Computed values

compound	symmetry	theory	remark	net moment [μB/atom]	experiment
Th2SnTe	R-3m	r2SCAN meta-GGA	-	0.00	-
BaZnSb2	P4/nmm	r²SCAN+rVV10	-	0.00	-
TlHf$_{2}$AsTe$_{2}$	P-3m1	BEEF-vdW	-	0.00	-
PbCl2-type CaCl$_{2}$	-	HSE06 hybrid DFT	-	0.00	-
Co2FeAl	Fm-3m	DFT (PBE)	-	1.25	saturation moment per atom 1.317 μB
MnRuBr5	Cm	r2SCAN meta-GGA	-	0.00	-
Tl2SiS3	P-1	rev-vdW-DF2	-	0.00	-
TlGdS$_{2}$ (thallium gadolinium sulfide)	R-3m	r²SCAN+rVV10	-	0.00	-
NaTl	P63/mmc	r2SCAN meta-GGA	-	0.00	-
MgZnSi$_{2}$P$_{4}$	P222$_{1}$	r2SCAN meta-GGA	-	0.00	-
KYO$_{2}$ (potassium yttrium oxide)	Fd-3m	r2SCAN meta-GGA	-	0.00	-
intermetallic Ca$_{5}$Pb$_{3}$	P6$_{3}$/mcm	DFT (PBE)	-	0.00	-
Th$_{3}$S$_{2}$ (thorium sulfide)	I4/mmm	DFT (PBE)	-	0.00	-
SnClF	Pnma	r²SCAN+rVV10	-	0.00	-
Re$_{2}$BeB (rhenium beryllium boride)	P3m1	r2SCAN meta-GGA	-	0.00	-
BaFeF$_{5}$ (barium iron fluoride)	Cm	r2SCAN meta-GGA	-	0.00	-
KCu$_{4}$Te$_{5}$ (potassium copper telluride)	Immm	r2SCAN meta-GGA	-	0.00	-
LaBiThSe$_{2}$ (lanthanum bismuth thorium selenide)	Pnma	r²SCAN+rVV10	-	0.00	-
YSnAsP	P4/nmm	r2SCAN meta-GGA	-	0.00	-
LaY$_{2}$C (lanthanum yttrium carbide)	R-3m	DFT (PBE)	-	0.15	-
KTlS$_{2}$ (potassium thallium sulfide)	I-4m2	HSEsol	-	0.00	-
Mn2Fe3NiAs2	Amm2	r2SCAN meta-GGA	the magnetic order is undecided	1.09	-
ScAlB$_{4}$ (scandium aluminum boride)	P6/mmm	DFT (PBEsol)	-	0.00	-
H$_{6}$Si$_{5}$O$_{7}$	C2	DFT (PBE)	-	0.00	-
K$_{2}$Sr(CO$_{3}$)$_{2}$	R-3m	r2SCAN meta-GGA	-	0.00	-
K3BC2N2	Cm	r2SCAN meta-GGA	-	0.00	-
BiCoO3	Pcca	r²SCAN+U	-	0.00	-
HfSi$_{2}$ (hafnium silicide)	Pmmn	r2SCAN meta-GGA	-	0.00	-
LaTeI	P2$_{1}$/c	r²SCAN+D4	-	0.00	-
YMgGaSi$_{2}$ (yttrium magnesium gallium silicide)	P3m1	r2SCAN meta-GGA	-	0.00	-
Sc$_{8}$HfP (scandium hafnium phosphide)	P6$_{3}$/mmc	r2SCAN meta-GGA	-	0.00	-
Na$_{3}$Ti$_{4}$F$_{18}$ (sodium titanium fluoride)	R-3	r2SCAN meta-GGA	the magnetic order is undecided	0.04	-